Calculated properties

Sb2Se3 [Pnma, no. 62], freestanding sheet, 1 layer by PET-MAD-S 1.6+D3(BJ) (machine-learned potential) => cleavage energy 0.44 J m-2
CuTlCs2F6 [C2/m, no. 12] by DFT (r2SCAN) => ΔHf -2.37 eV/atom
ScNbP2Br2 [Pm], sheet, 1 layer by PET-OMAD-S+D3(BJ) (machine-learned potential) => cleavage energy 0.63 J m-2
CdBiO2I [I4mm, no. 107] by r2SCAN+rVV10 => density 7.83 g/cm3, E_compound − E_competing phases 28 meV atom⁻¹, cohesive energy 3.37 eV/atom
rock salt SrS by r2SCAN with independent particles and HSE06's gap => high-frequency dielectric constant ε∞ in the independent-particle approximation 4.24, Abbe number 19.0, spread of the absorption onset energy E_onset between polarisations 0.00 eV, α(589 nm) 0.00 per μm [lab value: electronic permittivity = 4.4 (rock-salt)]
CdPbTeO6 [P312, no. 149] by an optimally tuned hybrid (PBE-based, with a spin-orbit correction) => calculated optimally tuned hybrid-functional separation between the lowest direct gap and the fundamental gap 0.40 eV
Zn2AuLi [Fm-3m, no. 225] by DFT (r2SCAN) => density 9.56 g/cm3, cohesive energy 2.37 eV/atom, electronic density of states at the Fermi level N(EF) 0.24 per eV per atom
BaN6 [P2_1/m, no. 11] by HSE06, of the electrons alone, at long wavelengths => birefringence δ 0.308, refractive index 1.685
K2NiF4 [I4/mmm] by r2SCAN+rVV10 => density 3.45 g/cm3, E_compound − E_competing phases -5 meV atom⁻¹, cohesive energy 4.24 eV/atom
Al3NP2 [P3m1], -1.6% biaxial strain in the (11-20) plane by PET-OMat-S (machine-learned potential) => energy relative to the unstrained structure 5.442 meV atom⁻¹, mean in-plane stress σ∥ (positive = tensile) -3.257 GPa
CuAl2-type In2Ag, -0.5% biaxial strain in the (001) plane by DFT (PBEsol) => electron-phonon resistivity at 300 K 9.8 μΩ·cm
anti-CdCl2-type Cs2O [R-3m, no. 166] by DFT (PBEsol) => atomic volume 33.8 Å³/atom [lab value: volume = 33.10 Å³/atom (diffraction)]